Calculated properties

Crystal	Space group	Theory	Result	experiment
SiP	P6_3/mmc	r2SCAN+rVV10	volume 21 Å³/atom	SiP (Cmc21): volume 20.64 Å³/atom (293 K, diffraction)
CsMnScCl6	P312	r2SCAN+U+rVV10 shifted to the HSE06 gap	onset of direct absorption at 1 per μm 4.68 eV; calculated onset above band gap 0.03 eV; onset of direct absorption at 10 per μm 5.76 eV; direct absorption at 589 nm 0.00 per μm; efficiency of an ideal solar cell 0.5 μm thick by direct absorption 0.0 %	-